{"formula": "HfZrMo2N4 (hafnium zirconium molybdenum nitride)", "sg": "P4/mmm, no. 123", "xc": "PBEsol", "remark": "without LO-TO splitting", "top optical phonon [cm⁻¹]": 590}
{"formula": "LaTeCl", "sg": "P4/nmm, no. 129", "xc": "r2SCAN+rVV10", "remark": "without LO-TO splitting", "top optical phonon [cm⁻¹]": 241}
{"formula": "3C-silicon carbide", "sg": "F-43m, no. 216", "xc": "PBEsol", "remark": "without LO-TO splitting", "top optical phonon [cm⁻¹]": 789, "measured": "highest zone-centre phonon = 797.5 cm⁻¹ (3C (zinc blende), 292 K, FTIR reflectance)"}
{"formula": "γ-bismuth tungstate", "xc": "r2SCAN", "remark": "without LO-TO splitting", "top optical phonon [cm⁻¹]": 985, "measured": "highest zone-centre phonon = 816 cm⁻¹ (orthorhombic Aurivillius, powder, 300 K, Raman)"}
{"formula": "TaVC2", "sg": "P-3m1", "xc": "PBEsol", "remark": "without LO-TO splitting", "top optical phonon [cm⁻¹]": 658}
{"formula": "intermetallic NbRu2Al", "sg": "P4/mmm, no. 123", "xc": "LDA", "remark": "without LO-TO splitting", "top optical phonon [cm⁻¹]": 376}
{"formula": "TiNb2N3", "sg": "P-6m2", "xc": "PBEsol", "remark": "without LO-TO splitting", "top optical phonon [cm⁻¹]": 633}
{"formula": "layered LiRhO2", "sg": "R-3m", "xc": "PBEsol", "remark": "without LO-TO splitting", "top optical phonon [cm⁻¹]": 506}
{"formula": "Nb2HfC (niobium hafnium carbide)", "sg": "P63/mmc, no. 194", "xc": "PBEsol", "remark": "without LO-TO splitting", "top optical phonon [cm⁻¹]": 632}
{"formula": "infinite-layer CaCuO2", "case": "external pressure of 20 GPa", "xc": "PET-OMAD-S (machine-learned potential)", "remark": "without LO-TO splitting", "top optical phonon [cm⁻¹]": 698, "measured": "CaCuO2 (infinite-layer, P4/mmm): highest zone-centre phonon = 573 cm⁻¹ (film, 300 K, infrared reflectivity)"}
{"formula": "β1-trinickel silicide", "xc": "r2SCAN", "remark": "without LO-TO splitting", "top optical phonon [cm⁻¹]": 338}
{"formula": "CaZn3O4", "sg": "P-43m", "xc": "rigid-ion Morse (force field)", "remark": "without LO-TO splitting", "top optical phonon [cm⁻¹]": 646}
{"formula": "CaB2SnO6", "sg": "R-3, no. 148", "xc": "PET-OMAD-S (machine-learned potential)", "remark": "without LO-TO splitting", "top optical phonon [cm⁻¹]": 1212}
{"formula": "ordered Zr0.5Ti0.5O2", "sg": "I41/amd, no. 141", "xc": "PBEsol", "remark": "without LO-TO splitting", "top optical phonon [cm⁻¹]": 899, "measured": "Zr0.5Ti0.5O2 (alloy, Pbcn): highest zone-centre phonon = 799 cm⁻¹ (Raman spectroscopy)"}
{"formula": "α-quartz BeF2", "sg": "P3121", "xc": "PBEsol", "remark": "without LO-TO splitting", "top optical phonon [cm⁻¹]": 859}
{"formula": "vanadium dioxyfluoride (VO2F)", "sg": "Cc, no. 9", "xc": "r2SCAN", "remark": "without LO-TO splitting", "top optical phonon [cm⁻¹]": 1021}
{"formula": "cadmium telluride (CdTe)", "case": "biaxial ε∥ = +1%, (001) plane", "xc": "PBEsol", "remark": "without LO-TO splitting", "top optical phonon [cm⁻¹]": 141, "measured": "unstrained CdTe (F-43m): highest zone-centre phonon = 141 cm⁻¹ (Raman scattering)"}
{"formula": "Hf3MoAl2N2 (hafnium molybdenum aluminum nitride)", "sg": "P3m1, no. 156", "xc": "MACE-MPA-0 (machine-learned potential)", "remark": "without LO-TO splitting", "top optical phonon [cm⁻¹]": 382}
{"formula": "Hg2MoTe2O8", "sg": "C2/c", "xc": "HSE06", "remark": "without LO-TO splitting", "top optical phonon [cm⁻¹]": 953}
{"formula": "gallium arsenide (GaAs)", "case": "uniaxial strain ε = +1.2% along [110]", "xc": "LDA", "remark": "without LO-TO splitting", "top optical phonon [cm⁻¹]": 272, "measured": "unstrained GaAs (F-43m): highest zone-centre phonon = 267.5 cm⁻¹ (zone-centre TO phonon)"}
{"formula": "Rb2U2O7", "sg": "P21/c", "xc": "r2SCAN", "remark": "without LO-TO splitting", "top optical phonon [cm⁻¹]": 775}
{"formula": "half-Heusler HfPtGe", "sg": "F-43m, no. 216", "xc": "PET-OMAD-S (machine-learned potential)", "remark": "without LO-TO splitting", "top optical phonon [cm⁻¹]": 181}
{"formula": "HAlO2", "sg": "Pmn21", "xc": "PET-OMAD-S (machine-learned potential)", "remark": "without LO-TO splitting", "top optical phonon [cm⁻¹]": 2052, "measured": "HAlO2 (boehmite, orthorhombic, Cmc21): highest zone-centre phonon = 3290 cm⁻¹ (powder, 300 K, FTIR)"}
{"formula": "ruthenium diselenide (RuSe2)", "sg": "Pa-3, no. 205", "case": "external pressure of 4.5 GPa", "xc": "PBEsol", "remark": "without LO-TO splitting", "top optical phonon [cm⁻¹]": 297}
{"formula": "AlB3N3As", "sg": "P3m1, no. 156", "xc": "GFN1-xTB (tight binding)", "remark": "without LO-TO splitting", "top optical phonon [cm⁻¹]": 905}
{"formula": "LaBiO2Te", "sg": "C2/m, no. 12", "xc": "r2SCAN+rVV10", "remark": "without LO-TO splitting", "top optical phonon [cm⁻¹]": 428}
{"formula": "KBr2Cl", "sg": "C2/m", "xc": "r2SCAN+rVV10", "remark": "without LO-TO splitting", "top optical phonon [cm⁻¹]": 246}
{"formula": "sodium oxide (Na2O)", "sg": "Fm-3m, no. 225", "case": "uniaxial strain ε = -2% along [001]", "xc": "PBEsol", "remark": "without LO-TO splitting", "top optical phonon [cm⁻¹]": 291}
{"formula": "niobium monocarbide (NbC)", "sg": "Fm-3m, no. 225", "case": "lattice parameters set to VC values", "xc": "PBEsol", "remark": "without LO-TO splitting", "top optical phonon [cm⁻¹]": 790}
{"formula": "KZnP", "sg": "P63/mmc", "xc": "PBEsol", "remark": "without LO-TO splitting", "top optical phonon [cm⁻¹]": 327}
{"formula": "niter (potassium nitrate)", "xc": "r2SCAN", "remark": "without LO-TO splitting", "top optical phonon [cm⁻¹]": 1472}
{"formula": "wurtzite ZnS", "sg": "P63mc", "xc": "AM05", "remark": "without LO-TO splitting", "top optical phonon [cm⁻¹]": 335, "measured": "ZnS (F-43m): highest zone-centre phonon = 276.9 cm⁻¹ (inelastic neutron scattering at room temperature)"}